DFT results

orthorhombic C4H16Cl6N2Pt [Immm], -2.4% uniaxial strain along [100] by evGW@r2SCAN => computed band gap E_g 5.79 eV
tetragonal Zn2Cu4Ca [I4/mmm], (101) surface, 7.8 Å film by HSE06 hybrid DFT => computed band gap E_g 0.00 eV
C4H12N4O7Zn [P-1] by HSE06 hybrid DFT => computed band gap E_g 5.22 eV
tetragonal VNbC [I-42d] by optB88-vdW => computed band gap E_g 0.00 eV
orthorhombic CdBiNaO4 [Imma] by HSE06 hybrid DFT => computed band gap E_g 1.88 eV
orthorhombic Zn2NCl [Pna2_1] by r2SCAN meta-GGA => computed band gap E_g 2.62 eV; vs experiment: band gap 3.21 eV
tetragonal GaZn2CuS4 [I-4] by HSE06 hybrid DFT => computed band gap E_g 2.57 eV
monoclinic PdBiCa2O6 [P2_1/c] by r2SCAN meta-GGA => computed band gap E_g 0.00 eV
orthorhombic Hg3BeSTe3 [Amm2] by HSEsol => computed band gap E_g 0.40 eV
orthorhombic EuCN2 [Pnma] by r2SCAN meta-GGA => computed band gap E_g 0.52 eV
CdSnSbAs [I212121] by HSE06 hybrid DFT => computed band gap E_g 0.11 eV
monoclinic Sn2Na6S7 [C2/c] by HSE06 hybrid DFT => computed band gap E_g 3.21 eV
monoclinic Gd6Cs2N2Te7 [C2/m] by HSE06 hybrid DFT => computed band gap E_g 1.40 eV
tetragonal AlMnCoO4 [P4_122] by HSE06 hybrid DFT => computed band gap E_g 3.19 eV
monoclinic C14H16N2O6S2 [P2_1/c] by HSE06 hybrid DFT => computed band gap E_g 3.11 eV
tetragonal PdNi3La2As4 [P-4m2] by r2SCAN meta-GGA => computed band gap E_g 0.00 eV
triclinic PuCsBS4 [P-1] by HSE06 hybrid DFT => computed band gap E_g 1.30 eV
Cd3HgTe4 [Fmm2], +0.75% uniaxial strain along [110] by WC => computed band gap E_g 0.26 eV; vs experiment: Cd0.75Hg0.25Te (alloy, F-43m): optical gap 1.15 eV (film, electrodeposited as x = 0.72, annealed at 300 C with Hg loss, optical absorption)
LiCdTeI [R3m] by HSE06 hybrid DFT => computed band gap E_g 2.31 eV
YSc2S3 [P-3m1], (11-20) surface, 3.7 Å film by HSE06 hybrid DFT => computed band gap E_g 0.00 eV
rhombohedral RuSr3KO6 [R-3c] by HSE06 hybrid DFT => computed band gap E_g 2.85 eV
trigonal AlAgBaF6 [P312] by HSE06 hybrid DFT => computed band gap E_g 5.09 eV
orthorhombic LiCsI2 [Immm] by MGGAC => computed band gap E_g 5.23 eV
InGa5P6 [Pmm2] by r2SCAN meta-GGA => computed band gap E_g 1.74 eV
trigonal CuAgF6 [P312] by HSE06 hybrid DFT => computed band gap E_g 2.26 eV
Sr2Pd2Ga [Immm] by HSE06 hybrid DFT => computed band gap E_g 0.00 eV
cubic CoBaNaH6 [F-43m] by HSE06 hybrid DFT => computed band gap E_g 4.41 eV
Pd2Cu13 [P-1], -1.5% biaxial strain in the (001) plane by GAM => computed band gap E_g 0.00 eV
stannite ZnCu2GeS4 [I-42m] by DD-RSH-CAM with spin-orbit coupling => computed band gap E_g 2.11 eV; vs experiment: band gap 2.25 eV (stannite, 300 K, direct)
monoclinic Cd2SbAs [P2_1/c] by r2SCAN+rVV10 => computed band gap E_g 0.22 eV
YAlGeO5 [Pbam], +3% biaxial strain in the (010) plane by HSE06 hybrid DFT => computed band gap E_g 5.68 eV
hexagonal Ga2Al2BaO7 [P6_3/m], at 3 GPa by RS-DDH => computed band gap E_g 7.18 eV